Simulation summary

NbCo₂Ag in Fm3̄m by PBEsol+DMFT → linear specific heat coefficient γ 6.084 mJ/(mol K²)
Mg₅InGa in C2/c by DFT (r2SCAN) → energy above the hull (EAH) 93 meV per atom, cohesive energy (E_coh) 2.01 eV atom⁻¹, DOS at the Fermi level 0.33 per eV per atom, bare electronic specific heat coefficient γ 5.46 mJ/(mol K²), crystallographic density D_x 3.31 g/cm3
Ba₂SrS₃ in P3̄m1 by DFT (PBEsol) → S(298.15 K) 226.56 J/(mol K), relative permittivity ε_r (electronic contribution, averaged over directions) 4.987, direction-averaged n(0) 2.233, birefringence (n_e − n_o) 0.004
K₂SrV₄O₁₂ in P4/nbm by DFT (r2SCAN) → heat capacity C_v at 50 K 89 J/(mol K), heat capacity C_v at 100 K 192 J/(mol K), heat capacity C_v at 200 K 300 J/(mol K), heat capacity C_v at 298 K 355 J/(mol K), heat capacity C_v at 600 K 429 J/(mol K), heat capacity C_v at 1000 K 456 J/(mol K)
Sr₂FeTaO₆ in P2₁/c by r2SCAN+U → vibrational entropy at 50 K 16 J/(mol K), vibrational entropy at 100 K 62 J/(mol K), vibrational entropy at 200 K 154 J/(mol K), vibrational entropy at 298 K 228 J/(mol K), vibrational entropy at 600 K 382 J/(mol K), vibrational entropy at 1000 K 505 J/(mol K)
Y₂NiRh₂ in Immm by DFT (r2SCAN) → energy above the hull (EAH) 67 meV per atom, cohesive energy (E_coh) 5.41 eV atom⁻¹, DOS at the Fermi level 0.47 per eV per atom, bare electronic specific heat coefficient γ 5.60 mJ/(mol K²), crystallographic density D_x 7.78 g/cm3
RbCo₂Se₂(1 0 1) surface in I4/mmm, 7.4 Å film by PBEsol+DMFT → linear specific heat coefficient γ 16.310 mJ/(mol K²)
In₆IrO₁₂ in R3̄ by DFT (r2SCAN) → vibrational entropy at 50 K 30 J/(mol K), vibrational entropy at 100 K 108 J/(mol K), vibrational entropy at 200 K 270 J/(mol K), vibrational entropy at 298 K 405 J/(mol K), vibrational entropy at 600 K 694 J/(mol K), vibrational entropy at 1000 K 925 J/(mol K)
Sr₅Ru₂N₆ in C2/c by DFT (r2SCAN) → energy above the hull (EAH) 58 meV per atom, cohesive energy (E_coh) 4.48 eV atom⁻¹, DOS at the Fermi level 0.43 per eV per atom, bare electronic specific heat coefficient γ 13.3 mJ/(mol K²), crystallographic density D_x 5.24 g/cm3
amorphous P10Se80Te10 by r2SCAN+rVV10 (remark: a learned potential made the glass) → vibrational contribution to the entropy at 300 K 5.22 k_B per atom, zero point energy E_ZP 26.4 meV per atom
β-gallium(II) sulfide (GaS) in P6₃/mmc by r2SCAN+rVV10 → mean atomic volume V_at (T = 300 K) 21.75 Å^3/atom, density at 300 K 3.89 g/cm3, static-lattice bulk modulus 27 GPa, bulk modulus at 0 K 26 GPa, bulk modulus at 300 K 24 GPa, constant-pressure heat capacity at 300 K 44.8 J/(mol K); vs expt.: volume 21.57 Å³/atom (diffraction), density 3.86 g/cm³ (hexagonal (lamellar)), bulk modulus 37 GPa, heat capacity 10.998 cal/(mol K) (298 K)
6H-Ba₃FeRu₂O₉ by r2SCAN+U → heat capacity C_v at 50 K 60 J/(mol K), heat capacity C_v at 100 K 146 J/(mol K), heat capacity C_v at 200 K 256 J/(mol K), heat capacity C_v at 298 K 308 J/(mol K), heat capacity C_v at 600 K 354 J/(mol K), heat capacity C_v at 1000 K 368 J/(mol K)
Sc₆Rh₇Al₁₆ in Fm3̄m by DFT (r2SCAN) → vibrational entropy at 50 K 46 J/(mol K), vibrational entropy at 100 K 197 J/(mol K), vibrational entropy at 200 K 519 J/(mol K), vibrational entropy at 298 K 763 J/(mol K), vibrational entropy at 600 K 1238 J/(mol K), vibrational entropy at 1000 K 1601 J/(mol K)
VMo2 in I4/mmm by PET-OMAD-S (machine-learned potential) → S(298.15 K) 79.83 J/(mol K)
TaFeIrNi in Pmmm by PBEsol+DMFT → linear specific heat coefficient γ 19.304 mJ/(mol K²)
LiAmVF₆ in P3̄1c by r2SCAN+U → energy above the hull (EAH) 49 meV per atom, DOS at the Fermi level 0.38 per eV per atom, bare electronic specific heat coefficient γ 8.10 mJ/(mol K²), crystallographic density D_x 5.70 g/cm3, formation energy with SOC -3.457 eV atom⁻¹
RbAgPb2Cl7 in I-4m2 by r2SCAN+rVV10 → energy above the hull (EAH) 118 meV per atom, cohesive energy (E_coh) 3.06 eV atom⁻¹, DOS at the Fermi level 0.31 per eV per atom, bare electronic specific heat coefficient γ 8.0 mJ/(mol K²), crystallographic density D_x 4.41 g/cm3, formation energy with SOC -1.248 eV atom⁻¹
NiAu₂Si in I4/mmm by PBEsol+DMFT → linear specific heat coefficient γ 6.912 mJ/(mol K²)
Pd₇Ag in Fm3̄m by DFT (r2SCAN) → energy above the hull (EAH) 3 meV per atom, cohesive energy (E_coh) 3.96 eV atom⁻¹, DOS at the Fermi level 1.14 per eV per atom, bare electronic specific heat coefficient γ 21.44 mJ/(mol K²), crystallographic density D_x 11.63 g/cm3
Ti₂Pt₂Cu₂ZnAl in P4̄m2 by DFT (r2SCAN) → energy above the hull (EAH) 14 meV per atom, cohesive energy (E_coh) 4.86 eV atom⁻¹, DOS at the Fermi level 0.68 per eV per atom, bare electronic specific heat coefficient γ 12.72 mJ/(mol K²), crystallographic density D_x 10.32 g/cm3, formation energy with SOC -0.661 eV atom⁻¹
LaAgSi₂ in Cmcm by DFT (r2SCAN) → energy above the hull (EAH) 0.0 meV per atom, cohesive energy (E_coh) 4.62 eV atom⁻¹, DOS at the Fermi level 0.26 per eV per atom, bare electronic specific heat coefficient γ 2.48 mJ/(mol K²), crystallographic density D_x 6.14 g/cm3
SrInGe in Pnma by DFT (r2SCAN) → energy above the hull (EAH) 40 meV per atom, cohesive energy (E_coh) 3.25 eV atom⁻¹, DOS at the Fermi level 0.27 per eV per atom, bare electronic specific heat coefficient γ 1.89 mJ/(mol K²), crystallographic density D_x 5.59 g/cm3
RbSc(SeO₃)₂ in P6₃mc by DFT (r2SCAN) → heat capacity C_v at 50 K 54 J/(mol K), heat capacity C_v at 100 K 104 J/(mol K), heat capacity C_v at 200 K 163 J/(mol K), heat capacity C_v at 298 K 195 J/(mol K), heat capacity C_v at 600 K 231 J/(mol K), heat capacity C_v at 1000 K 242 J/(mol K)
GdCoPbSi₂ in Fmm2 by PBEsol+DMFT → linear specific heat coefficient γ 3.815 mJ/(mol K²)